crystal  symmetry  case  theory  remark  result  experiment
InSb  Pmna  uniaxially strained by -3% along [001]  DFT-r2SCAN  -  lattice constant a 5.898 Å; lattice constant b 24.61 Å; lattice constant c 3.064 Å; density 7.066 g/cm³; mean distance to the nearest neighbour 3.058 Å; shortest distance from Sb to its first shell of neighbours 3.042 Å  unstrained InSb (sphalerite, F-43m): density = 5.82 g/cm³
skutterudite LaRu<sub>4</sub>Sb<sub>12</sub>  -  -  optB88-vdW  -  lattice constant a 9.408 Å  a = 9.273 Å
Ra<sub>2</sub>AuInO<sub>4</sub>  P4/mmm  -  DFT-r2SCAN  -  lattice constant a 4.225 Å; lattice constant c 8.583 Å  -
Ti<sub>6</sub>Co<sub>7</sub>  R-3m  -  DFT-r2SCAN  doubtful  lattice constant a 4.756 Å; lattice constant c 26.06 Å; density 6.827 g/cm³; mean distance to the nearest neighbour 2.506 Å; shortest distance between two atoms 2.361 Å  -
MgHfN<sub>2</sub>  I4<sub>1</sub>/amd  -  DFT-r2SCAN  -  lattice constant a 4.406 Å; lattice constant c 9.118 Å; density 8.662 g/cm³; mean distance to the nearest neighbour 2.189 Å  -
ordered GaP<sub>0.75</sub>Sb<sub>0.25</sub>  Amm2  -  DFT-r2SCAN  -  lattice constant a 3.973 Å; lattice constant b 7.966 Å; lattice constant c 11.26 Å  -
CaRhCoP<sub>2</sub>  I-4m2  -  DFT-r2SCAN  -  lattice constant a 3.963 Å; lattice constant c 9.544 Å; density 5.845 g/cm³; mean distance to the nearest neighbour 2.462 Å; shortest distance from Rh to its first shell of neighbours 2.317 Å; longest distance from Rh to its first shell of neighbours 2.317 Å  -
MgPbSSe  P-6m2  -  r2SCAN+rVV10  -  lattice constant a 3.929 Å; lattice constant c 13.91 Å  -
Ta  Pm-3n  -  DFT-r2SCAN  -  lattice constant a 5.288 Å; density 16.25 g/cm³; mean distance to the nearest neighbour 2.722 Å  a = 5.281 Å (A15 (beta-W type), 85 K, powder X-ray diffraction); Ta (bcc, Im-3m): density = 16.65 g/cm³
KLuS<sub>2</sub>  P-3m1  -  DFT-HSE06  -  lattice constant a 3.938 Å; lattice constant c 7.531 Å; density 4.567 g/cm³; mean distance to the nearest neighbour 2.842 Å; mean distance from S to its 3 nearest neighbours 2.715 Å  -
ZrGa<sub>2</sub>Al  P4/mmm  -  DFT-PBEsol  -  lattice constant a 4.089 Å; lattice constant c 3.999 Å; density 6.399 g/cm³; mean distance to the nearest neighbour 2.860 Å  -
Fe<sub>6</sub>GaSi  P4/mmm  Li substitutional on Ga, substituted fraction x = 1/4  DFT-PBEsol  -  lattice constant a 3.953 Å; lattice constant c 5.587 Å; mean distance from the doped site to its 8 nearest neighbours 2.418 Å; change in volume per atom -0.501 %  -